DFT results

[DFT (r2SCAN)] Hf5Sn3O in P6_3/mcm: λ at the reflectance dip = 740 nm, R at the reflectance dip = 44 %
[DFT (r2SCAN)] glassy Co0.66B0.1P0.24 (remark: a learned potential made the glass; this method failed its lab check): lattice component of the thermal conductivity at 300 K = 0.82 W/m-K
[hybrid DFT (HSE06)] ZrO2, H migration by the interstitial mechanism, monoclinic, charge -1 (remark: this method missed its lab check): hopping barrier within the (1 0 0) plane = 1.50 eV
[r2SCAN+rVV10] Sc10In3Te3 in P-62m: total magnetic moment per atom = 0.00 μ_B/atom
[r2SCAN+rVV10] Ti3AsTe3 in P6_3/m: NN Ti–As separation = 2.62 Å, NN Ti–Te separation = 2.74 Å
[hybrid DFT (HSE06)] Pr3WO6(BO3) in P6_3, (10-10) surface plane, top layer 2 O, then O, from the bulk band edges (remark: 4f levels left out): valence band maximum below the vacuum level = 8.31 eV
[r2SCAN+rVV10 with HSE06 band edges] tetragonal BiOCl in P4/nmm, Cl vacancy (remark: further charges may be stable): number of unpaired electrons in the +1 charge state = 0.00, number of unpaired electrons in the 0 charge state = 1, number of unpaired electrons in the -1 charge state = 0.00
[r2SCAN+rVV10] ThI2Br2 in C2/m: hole band mass in a direction inclined at 16° to [100] = 0.89 mₑ, hole effective mass along [010] = 1.1 mₑ, hole effective mass at 16° from the c* axis = 7.6 mₑ
[r2SCAN+rVV10] CsRu(NH3)6(ClO4)2Cl2 in R-3: mean Bader effective charge Q_B of Cs = 0.92 e, mean Bader effective charge Q_B of Ru = 1.41 e, mean Bader effective charge Q_B of O = -1.07 e, mean Bader effective charge Q_B of N = -1.14 e, mean Bader effective charge Q_B of H = 0.44 e, mean Bader effective charge Q_B of Cl = 1.28 e
[DFT (r2SCAN)] YV2Al4 in I4/mmm: nearest-neighbour spacing d(Al–Al) = 2.64 Å, nearest-neighbour spacing d(V–V) = 2.64 Å, NN Y–Al separation = 2.90 Å
[hybrid DFT (HSE06)] Ag6PbSnGe6Si2P12 in Cm: theoretical minimum direct band gap = 0.87 eV
[hybrid DFT (HSE06)] matlockite-type gadolinium oxychloride, (001) surface plane, top layer Cl, then Gd, from the bulk band edges: valence band maximum below the vacuum level = 8.28 eV
[r2SCAN+U shifted to the HSE06 gap] AgMnAs2O7 in C2: refractive index at 589 nm in a direction 14° from the a axis = 2.20, refractive index at 589 nm for light polarized along b = 2.09, refractive index at 589 nm at 23° to the c axis = 2.36
[DFT (r2SCAN)] Ca2InN in Cmcm, (001) surface plane, top layer Ca2InN, then Ca2InN: surface energy σ = 0.69 J/m2
[r2SCAN+rVV10] TaB2(10-12) (P6/mmm) deposited on CdTe(110) (F-43m) (remark: this method failed a lab check: work of separation): ideal work of separation = 1.80 J/m2
[DFT (r2SCAN)] Nb4Fe2N in Fd-3m (remark: metallic, and in good metals electrons carry most of the heat): K/μ = 1.92, longitudinal acoustic velocity = 6.57 km/s, transverse speed of sound = 3.64 km/s, average sound speed v_avg = 4.06 km/s, T_D = 498 K, κ_ph,min = 1.3 W/m-K
[r2SCAN+D4] sodium peroxide in P6_3/mmc, (11-20) surface plane, 3.7 Å thick film: CBM depth below vacuum = 0.79 eV
[RPBE] Ag3AuGa in Pnma, compare: mixture: bandgap computed using the RPBE functional = 0.00 eV
[r2SCAN+rVV10] C12H14Br2CdN2 in P2_1/c: effective electron mass at 15° to the c direction = 2.6 mₑ, electron effective mass at 15° from the normal to the bc plane = 5.2 mₑ, conduction-band effective mass along b = 13 mₑ
[BEEF-vdW] Al3BN2P2 in P-4m2: lowest optical-branch frequency at the BZ center (negative for an imaginary mode) = 177.5 cm⁻¹
[DFT (r2SCAN)] Fe2Pd3Pt in Cmcm: density of states at the Fermi energy including spin-orbit interaction = 0.49 per eV per atom
[vdW-DF3-opt2] tetragonal thallium indium diselenide in I4/mcm: cell parameter a = 8.054 Å, lattice parameter c = 6.891 Å [measured: a = 8.075 Å]
[DFT (r2SCAN)] Ta3Mo8 in C2/m: stiffness coefficient c11 = 384 GPa, stiffness coefficient c12 = 182 GPa, stiffness coefficient c13 = 198 GPa, stiffness coefficient c22 = 403 GPa, stiffness coefficient c23 = 186 GPa, stiffness coefficient c33 = 385 GPa
[r2SCAN+rVV10] La2YScTe4 in P2/m: average Bader volume of La = 24.9 Å3, average Bader volume of Y = 16.9 Å3, average Bader volume of Sc = 13.1 Å3, average Bader volume of Te = 40.6 Å3